vdW-DF predicts that zinc-blende silver(I) iodide has an atomic volume of 40 Å³ per atom. As measured, AgI (F-43m) has a volume of 34.31 Å³/atom (diffraction).

r2SCAN meta-GGA gives Nb2Re in I4/mmm an atomic volume of 17 Å³ per atom.

GGA-PBEsol gives Ge2BiSbTe5 in Cm an atomic volume of 31 Å³ per atom.

GGA-PBEsol gives Heusler HfPd2Al (at 16 GPa) an atomic volume of 15 Å³ per atom.

r2SCAN meta-GGA gives NaTlS2 in Pna2_1 an atomic volume of 28 Å³ per atom.

r2SCAN meta-GGA gives Ag(BF4)F in C2/c an atomic volume of 14 Å³ per atom. Measurements on Ag(BF4)F (P4/n) find a volume of 12.86 Å³/atom (diffraction).

MACE-MPA-0 (machine-learned potential) gives half-Heusler LiAlSi (-1% isotropic strain within the (110) plane) an atomic volume of 17 Å³ per atom. Experimentally, unstrained LiAlSi (F-43m) has a volume of 17.38 Å³/atom (diffraction).

r²SCAN+rVV10 gives potassium tetrahydroborate in F-43m an atomic volume of 14 Å³ per atom. As measured, KBH4 (P42/nmc) has a volume of 12.01 Å³/atom (diffraction).